Calculated properties

[DFT-r2SCAN] Co5 Ta3 in Cmmm, orthorhombic, external pressure of 8 GPa: cell volume per atom = 12.5 Å3/atom
[r²SCAN0] cubic CaSiO₃ perovskite in Pm3̄m, cubic: cell volume per atom = 8.9 Å3/atom; vs observed: CaSiO3 (P-1): volume = 13.26 Å³/atom (diffraction)
[DD-RSH-CAM] In1 S1 in P4₁2₁2, tetragonal: strong optical absorption onset E_onset at 10 μm⁻¹ = 3.310 eV, reflectance at 589 nm = 17.47 %, 589 nm refractive index = 2.436, optical constant k at λ = 589 nm = 0.000, 193 nm refractive index = 2.067, optical constant k at λ = 193 nm = 1.664
[r²SCAN+rVV10] Ga1 Ge2 Mg6 in Immm, orthorhombic: net spin moment = 0.00 Bohr magnetons per atom
[DFT-r2SCAN] skutterudite Sn3Ir2Se3 in R-3, at 600 K: a-axis phonon thermal conductivity κph = 3.6 W m⁻¹ K⁻¹, phonon thermal conductivity along b = 3.6 W m⁻¹ K⁻¹, κph ∥ c = 3.9 W m⁻¹ K⁻¹
[DFT-HSE06] Cs1 Cu1 Se1 in Cmcm, orthorhombic, +2.4% uniaxial deformation along [100]: frequency of the lowest Γ-point optical mode (negative values denote imaginary frequencies) = 21.92 cm-1
[DFT-r2SCAN] Ca2 In1 Pt3 Si4 in P4̄m2, tetragonal: Ca 3d partial density of states at the Fermi level per eV per Ca atom = 0.27, Pt 5d partial density of states at the Fermi level per eV per Pt atom = 0.23, In 5s partial density of states at the Fermi level per eV per In atom = 0.024, In 5p partial density of states at the Fermi level per eV per In atom = 0.16, Si 3p partial density of states at the Fermi level per eV per Si atom = 0.37
[r²SCAN+rVV10] C₃H₁₀N₂TeZn(0 0 1) slab in Pbcm, orthorhombic, top layer H, then H and N: surface energy σ = 0.16 J/m2
[DFT-PBEsol] Cu1 Hf1 Sc4 in P4/mmm, tetragonal, in the unit cell of Sc₄HfAg: basal-plane ρe-ph at room temperature = 76.45 μΩ-cm, phonon resistivity ρph parallel to c at room temperature = 188.8 μΩ-cm, e-ph coupling constant = 0.727, electron mean free path at room temperature = 1.942 nm
[DFT-r2SCAN] antiperovskite Y₃AlC (remark: metallic, and in good metals electrons carry most of the heat): B/G = 1.20, longitudinal sound velocity = 6.37 km/s, vt = 4.00 km/s, average sound speed v_avg = 4.40 km/s, Debye temperature = 459 K, minimum lattice thermal conductivity = 0.98 W m⁻¹ K⁻¹
[r²SCAN+rVV10] amorphous Al₂O₃–ZnO (47.1 mol% Al₂O₃, 52.9 mol% ZnO) (remark: a learned potential made the glass): harmonic specific heat at 500 K = 0.801 J/g·K, harmonic specific heat at 600 K = 0.837 J/g·K
[a thermal average over PBEsol's bands (fitted to HSE06's)] Ga2 Ge1 N4 Zn1 in I4̄2m, tetragonal: m*_cond (electrons, HSE06 bands) = 0.208 m_0
[DFT-r2SCAN] MgInIO6 in P-31c: ΔEf = -1.32 eV/atom
[r²SCAN+U] CaFeGaO4 in Cmcm (remark: without LO-TO splitting): highest phonon wavenumber at q = 0 (without LO–TO splitting) = 719 cm-1
[DFT (LDA)] Ga1 Ti5 in Cmmm, orthorhombic, +2% uniaxial deformation along [001]: calculated band gap = 0.00 eV
[HSE06+BSE] Cl1 N3 in Cmc2₁, orthorhombic, external pressure of 4 GPa: Eb^exc of the direct-exciton ground state = 2.545 eV, lowest bright exciton energy = 2.826 eV
[HISS] Pd1 Rh1 V2 in P4/mmm, tetragonal: average DOS within approximately ±0.2 eV of the Fermi level = 0.606 states/eV per atom, mean carrier speed at the Fermi energy = 5.324 10⁵ m/s
[r²SCAN+rVV10] Bi1 Ga1 La4 O1 in Cmcm, orthorhombic: La 5d partial density of states at the Fermi level per eV per La atom = 0.80, La 4f partial density of states at the Fermi level per eV per La atom = 0.10, Ga 4s partial density of states at the Fermi level per eV per Ga atom = 0.017, Ga 4p partial density of states at the Fermi level per eV per Ga atom = 0.55, Bi 6s partial density of states at the Fermi level per eV per Bi atom = 0.006, Bi 6p partial density of states at the Fermi level per eV per Bi atom = 0.081
[DFT-r2SCAN] La6MgZn3 in P21/m: ρλ along the worst axis = 39.0 ×10⁻¹⁶ Ω m²
[DFT-r2SCAN] Cu9 Si2 Sr3 in Immm, orthorhombic: perceptual lightness L* = 80, CIELAB a* = 0.00, yellowness (b*) = 9, C*ab = 9
[DFT-r2SCAN] Ir1 La2 in Pnma, orthorhombic: mean Bader atomic volume of lanthanum = 24.9 Å³, mean Bader atomic volume of iridium = 35.2 Å³
[DFT (LDA)] F6 Mo1 Pb1 in I4/m, tetragonal: cell volume per atom = 18.4 Å3/atom
[DFT-r2SCAN] ScCu2Si2 in I4/mmm, Cu 2p core level, reference: copper, in space group 225: BE relative to EF = 933.85 eV, shift in binding energy = 1.15 eV, core-level binding energy shift due to initial-state effects = 1.23 eV, core-hole screening contribution to the binding energy shift = -0.08 eV
[DFT-r2SCAN] Ga3 Nb12 Zn1 in Pmmm, orthorhombic: ΔEf = -0.18 eV/atom
[DFT-r2SCAN] Ca1 H10 Sr4 in R3̄m, rhombohedral: ΔEf = -0.63 eV/atom
[r²SCAN+rVV10] Ba1 Ca1 Si1 in Pnma, orthorhombic: bulk modulus = 34 GPa
[vdW-DF-cx] Ge1 Re1 S2 Te1 in P2₁/c, monoclinic: crystallographic density Dx = 6.90 g/cm³, energy relative to the most stable decomposition products = 158 meV per atom
[DFT-r2SCAN] Au1 Ca2 Pt3 Sn4 in P4̄m2, tetragonal: Vzz(Ca) = 0.59 ×10²¹ V/m², Ca quadrupolar asymmetry parameter ηQ = 0.60, unsigned quadrupole coupling constant (QCC) of Ca = 0.584 MHz, highest zero-field quadrupole resonance frequency of the Ca nuclei = 0.121 MHz
[r²SCAN+rVV10] Fm-3m Ag(110) on Fm-3m ZrO2(110) (remark: this method failed a lab check: work of separation): work of separation per unit area = 0.91 J/m2
[DFT-r2SCAN] Ba1 Bi1 Ge1 Pt2 in P2₁/m, monoclinic (remark: metallic, and in good metals electrons carry most of the heat): B/G = 3.32, longitudinal sound velocity = 3.30 km/s, vt = 1.53 km/s, average sound speed v_avg = 1.72 km/s, Debye temperature = 179 K, minimum lattice thermal conductivity = 0.43 W m⁻¹ K⁻¹
[r²SCAN with HSE06 band edges] SrV2O6 in C2/m, Li on Sr's site (remark: further charges may be stable; The perfect crystal gains by a distortion that a defect or a carrier set off in another calculation, so it is probably unstable at 0 K, and these numbers are for the undistorted form): trap level Et − Ev (+2/+1) = 1.33 eV, trap depth Ec − Et (+2/+1) = 2.67 eV, trap level Et − Ev (+1/−1) = 1.35 eV, trap depth Ec − Et (+1/−1) = 2.64 eV
[r²SCAN+rVV10] Ba1 Ce1 Na2 Se4 in P2/m, monoclinic: cell volume per atom = 28.8 Å3/atom